## Ta₂Nb₄Si₅ (Ibam)
DFT (r2SCAN) results
absorption of a small sphere in water (400 to 700 nm): 11 μm²/μm³
absorption of a small sphere in water (700 to 1350 nm): 4.9 μm²/μm³

## Tl₂HgAuCl₆ (C2/m)
r2SCAN+rVV10 results
sizes of spin moments (with spin-orbit coupling, Au): 0.38 μB

## Bi₂O₂Te₀.₅Se₀.₅ (I4/mmm), chemically disordered alloy
DFT (r2SCAN) results
remark: The cell didn't keep the structure that is given, since the atoms of one kind of site moved 0.09 Å together, so its values are those of a distorted form
mixing energy: 5.9 meV/atom
interaction parameter: 0.119 eV per shared site
density: 9.30 g/cm³
volume above Vegard's law: 1.5 %

## CaNiCu (Imma)
DFT (r2SCAN) results
mean Bader charge (Ca): 1.26 e
mean Bader charge (Ni): -0.70 e
mean Bader charge (Cu): -0.56 e

## NdPdCl (P-3m1)
r2SCAN+rVV10 results
remark: 4f moments left out
magnetic moment: 0.00 μB/atom

## YbCu4Cd (F-43m)
DFT (r2SCAN) results
volume: 15.1 Å³/atom
lab value: volume 15.11 Å³/atom (diffraction)

## double perovskite Ba₂InSbO₆
DFT (r2SCAN) results
bulk over shear modulus: 1.66
longitudinal sound speed: 6.17 km/s
transverse sound speed: 3.57 km/s
mean sound speed: 3.96 km/s
Debye temperature: 486 K
minimum lattice thermal conductivity: 1.3 W/(m K)

## SnPtSe4 (Imma)
SG4 results
calculated smallest direct gap: 0.301 eV